{"formula": "InTlS₂-III", "xc": "r2SCAN+rVV10", "volume [Å³/atom]": 23.7, "experiment": "volume = 23.63 Å³/atom (diffraction)"}